r²SCAN+rVV10 shifted to the HSE06 gap run on orthorhombic CaLaCuTe2Se (Cmcm, no. 63) finished: refractive index at 589 nm (along a) = 3.41, refractive index at 589 nm (along b) = 3.53, refractive index at 589 nm (along c) = 3.38
r²SCAN+rVV10 shifted to the HSE06 gap run on Y2PoSe2 (Immm) finished: refractive index at long wavelengths = 2.68, electronic permittivity = 7.21, refractive index at 589 nm = 3.12, birefringence at long wavelengths = 0.278, birefringence at 589 nm = 0.533, onset of direct absorption at 1 per μm = 2.33 eV
DFT-r2SCAN run on monoclinic HfB2O5 (P21/c, no. 14) finished: volume = 8.5 Å³/atom
DFT (LDA) run on orthorhombic stannous sulfide (Pnma, no. 62), +1.5% biaxial strain in the (001) plane finished: lowest optical phonon at the zone centre (negative if imaginary) = 40.09 cm⁻¹
r²SCAN+rVV10 run on tetragonal RbMnP (P4/nmm, no. 129), at 600 K finished: lattice thermal conductivity within one 100 nm grain (a) = 2.7 W/(m K), lattice thermal conductivity within one 100 nm grain (b) = 2.7 W/(m K), lattice thermal conductivity within one 100 nm grain (c) = 0.62 W/(m K)
r²SCAN+rVV10 run on tetragonal Cu3In (I4/mmm, no. 139) finished: energy of formation = 0.01 eV/atom
DFT-r2SCAN run on orthorhombic TaP3 (Imm2, no. 44) finished: elastic constant (C11) = 195 GPa, elastic constant (C12) = 45.8 GPa, elastic constant (C13) = 123 GPa, elastic constant (C22) = 314 GPa, elastic constant (C23) = 81.4 GPa, elastic constant (C33) = 299 GPa
r²SCAN + SOC run on trigonal AlGeP (P3m1, no. 156), holes (remark: The undoped crystal's own electrons and holes change the coefficient by 10 μV/K or more up to 10¹⁸ per cm³ at 900 K, and the second set's often at heavier doping and lower temperature too. Those values hang on the gap, and on giving electrons and holes the same relaxation time. r2SCAN usually makes a gap too narrow. HSE06 gives these bands a gap of 1.20 eV) finished: highest power factor over relaxation time (300 K) = 5.3 ×10¹⁰ W/(m K² s), highest power factor over relaxation time (600 K) = 15 ×10¹⁰ W/(m K² s), highest power factor over relaxation time (900 K) = 26 ×10¹⁰ W/(m K² s)
r²SCAN+rVV10 run on trigonal Ba2SrBi2 (P-3m1, no. 164) finished: distance to the next valence band = 1.06 eV
PET-OMat-S (machine-learned potential) run on Ce3In2 (Immm) (remark: doubtful: it relaxed to a cell whose proportions differ from the given one's by over 8%) finished: energy of formation = -0.26 eV/atom
DFT-HSE06 run on a-Ge–O (33.3 at.% Ge and 66.7 at.% O), Cu_i center, mean over sites (remark: this method failed its lab check; a learned potential made the glass) finished: effective correlation energy U (charge +1) = 2.98 eV, effective correlation energy U (charge 0) = -0.57 eV
r²SCAN+U+rVV10 run on monoclinic MnAl2I2Br6 (C2/m, no. 12) finished: mean electron mass = 40.00 m_e
GW (G₀W₀@r²SCAN) run on monoclinic Sr2TlInCl2Br4 (Pm, no. 6) finished: computed band gap = 4.78 eV
DFT-r2SCAN run on tetragonal CoPd6Au (P4/mmm, no. 123) finished: site moments (Co) = 2.34 μB
DFT-PBEsol run on NaScAg2Cl6 (R3) finished: elastic constant C13 = 27.53 GPa, elastic constant C33 = 41.92 GPa, elastic constant C44 = 9.01 GPa, Poisson's ratio (Hill average) = 0.389, longitudinal speed of sound in a polycrystal = 3.562 km/s, transverse speed of sound in a polycrystal = 1.516 km/s
DFT-r2SCAN run on rutile vanadium(IV) oxide (P42/mnm, no. 136) finished: volume = 9.7 Å³/atom; vs measured: volume = 9.77 Å³/atom (diffraction)
DFT-r2SCAN run on wurtzite zinc monoxide, +2.25% shear strain between [11-20] and [1-100] finished: mean electron mass = 0.19 m_e; vs measured: unstrained ZnO (P63mc): electron mass = 0.24 mₑ
DFT-HSE06 run on CsK2RuCl8 (P2/m) finished: computed band gap = 0.00 eV
DFT-HSE06 run on cubic BaFeO3 (Pm-3m, no. 221), +2.4% biaxial strain in the (111) plane finished: computed band gap = 0.00 eV
DFT-r2SCAN run on orthorhombic AgAsO3 (Pnn2, no. 34) finished: density = 6.80 g/cm³, energy above competing phases = 41 meV/atom, cohesive energy = 3.77 eV/atom
DFT-r2SCAN run on Li2AgSn (F-43m) finished: plasma energy = 6.6 eV, root mean square Fermi speed = 1.06 ×10⁶ m/s, states of both spins at Fermi level = 0.26 per eV per atom, electron phonon coupling lambda = 0.36, transport electron phonon coupling = 0.35, phonon energy below which half of the transport coupling lies = 14 meV
DFT-HSE06 run on monoclinic Ba2SrWO6 (C2/m, no. 12) finished: electronic permittivity = 3.90, refractive index = 1.98, birefringence = 0.009, reflectance below the gap = 0.108, electronic polarisability = 18.6 Å³ per formula unit
DFT-r2SCAN run on CuAl5Se8 (P-42m) finished: computed band gap = 1.60 eV
DFT-r2SCAN run on rhombohedral Ba5La3Se8 (R-3m, no. 166) finished: density = 5.47 g/cm³, energy above competing phases = 36 meV/atom, cohesive energy = 4.94 eV/atom, states at Fermi level = 0.40 per eV per atom